With r2SCAN meta-GGA, we obtain for Nb14WGa (P4/mmm) a DOS at EF with SOC of 1.14 per eV per atom.

With r2SCAN meta-GGA, we obtain for rhombohedral La2VNiO6 (R-3, No. 148) (remark: not the ground state) a ΔEf of -2.98 eV atom⁻¹.

Calculations on orthorhombic Na2ZnSn2S6 (Fdd2, No. 43) with r²SCAN+rVV10 yield a hole effective mass along the a axis of 1.1 m_0, a hole effective mass along c of 4.1 m_0 and a mh* along b of 14 m_0.

Calculations on tetragonal Co2Ag3Al3 (P4/mmm, No. 123) (at 5 GPa) with DFT (PBEsol) yield an average volume per atom of 13.5 Å³ per atom.

With HISS+SOC, we obtain for hexagonal W2P3 (P-6m2, No. 187) a calculated E_gap of 0.00 eV.

With GW (G0W0@r²SCAN), we obtain for cubic manganese chromite (MnCr2O4) (Fd-3m, No. 227) a calculated E_gap of 3.62 eV. In the lab, it shows a band gap of 2.5 eV (single crystal, 10 K, optical conductivity onset from reflectivity).

With r²SCAN+rVV10, we obtain for triclinic C20H14ClFeNO2 (P-1, No. 2) an EFG Vzz (Cl) of 34.4 ×10²¹ V/m², an asymmetry parameter of the electric field gradient at Cl of 0.13, an abs(CQ) for Cl of 67.9 MHz and a Cl NQR frequency ν_NQR (highest line) of 34.0 MHz.

Calculations on tetragonal iron thiogallate (FeGa2S4) (I-4, No. 82) with r²SCAN and HSE06 (remark: has imaginary modes) yield a high-frequency dielectric constant ε∞ of 5.57, an index of refraction of 2.36, a linear birefringence of 0.057, a reflectivity below the band gap of 0.164 and an αe of 21.4 Å³ per formula unit.

Calculations on Mg2MnSe3 (Imm2) with r²SCAN+rVV10 and HSE06 (remark: signs depend on the cell's orientation) yield an e15 of -0.22 C/m², an e24 of 0.21 C/m², an e31 of -0.19 C/m², an e32 of 0.21 C/m² and an e33 of 0.00 C/m².

Calculations on RbPdAlF6 (Pnma) with r2SCAN meta-GGA (remark: without LO-TO splitting) yield a top zone-centre optical mode of 674 1/cm.

With r2SCAN meta-GGA, we obtain for monoclinic EuGe2O5 (C2/c, No. 15) a resistivity–mean free path product along the worst axis of 97.6 ×10⁻¹⁶ Ω m² and a degree of transport spin polarisation of -63 %.

Calculations on Cl on the O site in monoclinic Mg2Te2O7 (Cm, No. 8) (Wyckoff 4b, (x, y, z) = (0.39, 0.19, 0.68)) with HSE06 hybrid DFT yield a transition level ε(+/-) measured from the VBM of 2.35 eV and a transition level ε(+/-) measured down from the CBM of 2.14 eV.

With r²SCAN+SOC, we obtain for monoclinic Cs2SiS3 (C2/m, No. 12) a r2SCAN+SOC band gap of 3.43 eV.

Calculations on the TaGe2/GaN(0001) interface with r2SCAN meta-GGA yield an interfacial energy of 1.96 J m-2.

With r2SCAN meta-GGA, we obtain for triclinic FeMo2Se4 (P-1, No. 2) a shortest Fe–Se distance of 2.39 Å and a shortest Mo–Se distance of 2.50 Å.

With r2SCAN meta-GGA, we obtain for ErMoO4F (P21/c) a number of electrons in occupied 2p states per F atom of 5.6 and a F 2p-band center vs. VBM (occupied states) of -2.49 eV.